DFT results

formula  symmetry  case  functional  remark  result  experiment
Al3Ga2InAs6  P3m1, no. 156  under uniaxial strain of -0.8% in the [11-20] direction  HSE06  -  calculated lowest direct bandgap 1.376 eV; mh* (harmonic average over directions) 0.279 m_0  -
Ga3Os  P4_2/mnm, no. 136  at a pressure of 3 GPa  HSE06  -  calculated lowest direct bandgap 1.492 eV  -
Zn3MgSSe3  P3m1, no. 156  -  WC  -  calculated lowest direct bandgap 1.505 eV  -
SiO2  C2, no. 5  under uniaxial strain of +0.75% in the [100] direction  HSE06  -  calculated lowest direct bandgap 7.517 eV  unstrained SiO2 (P42/mnm): optical gap = 8.75 eV (single crystal, 290 K, optical absorption threshold)
Al5InP4As2  P3m1, no. 156  -  MS0  -  calculated lowest direct bandgap 1.885 eV  -
La2GaSbTe6  Cm  on the lattice of La2InSbTe6  HSE06+D3(BJ)  doubtful: this method may have relaxed the cell to another structure than the given one  calculated lowest direct bandgap 1.065 eV  -
Sn2Ru3Nb2  R3m, no. 160  -  r2SCAN  -  calculated lowest direct bandgap 0.921 eV  -
NbAlO4  I4_1md, no. 109  sheared by +1.5% between the [001] and [100] axes  PBEsol  -  calculated lowest direct bandgap 2.113 eV  -
Ru4Si3Ge  R3, no. 146  -  r²SCANh  -  calculated lowest direct bandgap 0.730 eV  -
B4PAs2Sb  R3m, no. 160  +1% equibiaxial strain in (11-20)  r²SCANh  -  calculated lowest direct bandgap 2.334 eV; strain-induced change in total energy 3.113 meV atom⁻¹; mean in-plane stress (negative in compression) 3.462 GPa  -
VNa2KO4  I-42m, no. 121  at a pressure of 2.5 GPa  LDA+U  -  calculated lowest direct bandgap 4.006 eV  -
La2GeBr2  R-3m, no. 166  in the La2SnBr2 lattice  rVV10  -  calculated lowest direct bandgap 0.623 eV  -
alpha-cristobalite GeO2  P4_12_12, no. 92  under uniaxial strain of +2% in the [100] direction  r2SCAN  -  calculated lowest direct bandgap 4.058 eV  unstrained GeO2 (rutile, P42/mnm): band gap = 4.68 eV
In3AlSb3As  Cm  -1.5% uniaxial strain along [100], other dimensions held  B3PW91  -  calculated lowest direct bandgap 0.960 eV  -
C5H13O3P  P2_1/c, no. 14  at a pressure of 1 GPa  rMS-RPBEl  -  calculated lowest direct bandgap 5.859 eV  -
Zn2SrRbKSe4  Cm, no. 8  -  DD-RSH-CAM+SOC  -  calculated lowest direct bandgap 3.378 eV  -
Be3CdS4  R3m, no. 160  at a pressure of 0.5 GPa  HSE12  -  calculated lowest direct bandgap 3.429 eV  -
LiSbS2  Pnma, no. 62  at a pressure of 3 GPa  evGW@r²SCAN  -  calculated lowest direct bandgap 2.908 eV; median energy of optical transitions 5.563 eV  -
LaGeNO2  Imma, no. 74  -  TASK  -  calculated lowest direct bandgap 2.046 eV  -
ZnCaLi2Sb2  P-4m2, no. 115  -  HSE06  -  calculated lowest direct bandgap 1.211 eV  -
Ga2TlAg3S6  I-4, no. 82  -  PBEsol  -  calculated lowest direct bandgap 0.300 eV  -
CoInMgCl6  P312, no. 149  -  HSE12s  -  calculated lowest direct bandgap 1.887 eV  -
AlInN2  Pmn2_1, no. 31  -  r2SCAN  -  calculated lowest direct bandgap 1.490 eV  Al0.5In0.5N (alloy, wurtzite, P63mc): optical gap = 2.56 eV (film, sputtered on sapphire, degenerate n-type 10^20-10^21 cm-3, Burstein-Moss shifted)
chalcopyrite ZnGeSb2  I-42d, no. 122  +1.5% equibiaxial strain in (001)  r²SCAN+SOC  doubtful: the gap is so narrow that the bands may be crossed or inverted  calculated lowest direct bandgap 0.065 eV  -
La2Sr2O2S3  C2/m, no. 12  -  HSE06  -  calculated lowest direct bandgap 3.368 eV  -
CaBa2Se2F2  P-4m2, no. 115  -  HSE06  -  calculated lowest direct bandgap 3.744 eV  -
Tl2TeCl4I2  I4/m, no. 87  -  WC  -  calculated lowest direct bandgap 2.209 eV  -
PdSe2Br2Cl4  P-1, no. 2  at a pressure of 6 GPa  HISS+SOC  doubtful: the cells may differ in a second way, such as a distortion that only some of them made, so their differences needn't come from the stated change  calculated lowest direct bandgap 2.860 eV  -
wurtzite InAs  -  under uniaxial strain of +3% in the [0001] direction  PBE0  -  calculated lowest direct bandgap 0.904 eV  InAs (wurtzite, P63mc): band gap = 0.44 eV (nanostructure, 300 K, polarized photocurrent spectroscopy)
AuPS2  Pm, no. 6  nanosheet, layer number N = 1  HSE06+D3  -  calculated lowest direct bandgap 1.832 eV  -
Sr2OTe  P4/nmm, no. 129  in the Ba2OTe lattice  HSE06  -  calculated lowest direct bandgap 2.877 eV  -
PbSbO2I  Cmcm  (100) surface, 8.6 Å film  HISS  -  calculated lowest direct bandgap 2.587 eV  bulk PbSbO2I (alloy, I4/mmm): band gap = 2.48 eV (UV/Vis diffuse reflectance)